compound & space group & functional & remark & formation energy [eV/atom] & observed \\
\hline
ZnBr$_2$ & I4$_1$/acd & PET-MAD (a learned potential that was trained on r2SCAN), at its own relaxed structure and not DFT's & - & -1.1 & formation enthalpy = -328 kJ/mol (298 K) \\
AgLiIn$_2$Se$_4$ & I$\bar{4}$ & PBEsol & - & -0.6 & - \\
CaIn$_2$Cl$_4$ & Pbam & r2SCAN & - & -1.7 & - \\
PrSeF & P4/nmm & mBEEF & doubtful: it includes the strain energy of another functional's geometry & -3.1 & - \\
Ca$_2$SnS$_3$ & Immm & rev-vdW-DF2 & doubtful: it includes the strain energy of another functional's geometry & -1.7 & - \\
AgCuCdSiTe$_4$ & I$\bar{4}$ & HSE06+D3 & - & -0.2 & - \\
ZnCdGe$_2$P$_3$As & P1 & r2SCAN & - & -0.2 & - \\
TiMn2 & P63/mmc & r2SCAN+D4 & - & -0.1 & formation enthalpy = -86.75 kJ/mol (298 K, drop calorimetry) \\
PtNiCu$_2$Al$_4$ & Pmmm & BEEF-vdW & - & -0.5 & - \\
PVS$_4$ & C2/m & rVV10 & - & -0.6 & - \\
Ta$_2$WTi & P4/mmm & MS-B86bl & - & 0.0 & - \\
Ti3Au2 & I4/mmm & HSE06 & - & -0.3 & - \\
CuMn$_2$(PO$_4$)$_2$ & P$\bar{1}$ & r2SCAN+U & - & -2.2 & - \\
ScYN$_2$ & Pmmn & PBEsol & - & -1.9 & - \\
Cu3InTiTe4 & P21/m & r2SCAN+rVV10 & - & -0.3 & - \\
Zr$_3$Cu$_2$Zn & Cmmm & r2SCAN & - & -0.2 & - \\
K2US4 & I4/mmm & r2SCAN & - & -1.5 & - \\
NaInRuH6 & P312 & HSE06 & - & -0.2 & - \\
Rb$_3$VSe$_3$S & Pnma & r2SCAN+rVV10 & - & -1.3 & - \\
MgGa2Se4 & I-4 & PBEsol+SOC & doubtful: it includes the strain energy of another functional's geometry & -0.8 & - \\
MgTiAu$_4$ & Cmmm & r2SCAN & - & -0.5 & - \\
Sc$_2$AgZn & Pmma & r2SCAN & - & -0.3 & - \\
Hf$_4$CuN$_2$S & P$\bar{6}$m2 & r2SCAN+SOC & - & -1.3 & - \\
Ba$_6$IrP$_2$Br$_3$ & C2/m & r2SCAN+rVV10 & - & -1.6 & - \\
ZrIrSb & F$\bar{4}$3m & r2SCAN & - & -1.1 & - \\
In$_2$ZrSe$_3$ & P2$_1$/m & r2SCAN+rVV10 & - & -1.0 & - \\
MgZn$_2$S$_3$ & Cmc2$_1$ & PBEsol & - & -1.0 & - \\
MnFe$_3$ & R$\bar{3}$m & LDA & doubtful: it includes the strain energy of another functional's geometry & 0.1 & - \\
K3AlO3 & C2/m & r2SCAN & - & -2.2 & - \\
ZnAgGaSe2S & P1 & HSE06 & - & -0.7 & - \\
KTl2PrI6 & R3 & r2SCAN+rVV10 & - & -1.2 & - \\
Ti4InGeC2 & P-6m2 & r2SCAN & - & -0.9 & - \\